* In₂CrSe₄ in Imma: HSE06 (remark: doubtful: it includes the strain energy of another functional's geometry) formation enthalpy -0.65 eV per atom
* Sn₃Ca₂O₈ in C2/m: r2SCAN formation enthalpy -2.34 eV per atom
* SrH₄O₂BrCl in Cm: MACE-MPA-0 (machine-learned potential) (remark: doubtful: it relaxed to a cell whose proportions differ from the given one's by over 8%) formation enthalpy -1.63 eV per atom
* marcasite-type NiSe₂ in Pnnm: r2SCAN formation enthalpy -0.32 eV per atom; vs experiment: NiSe2 (Pa-3): formation enthalpy = -109 kJ/mol (at 298 K)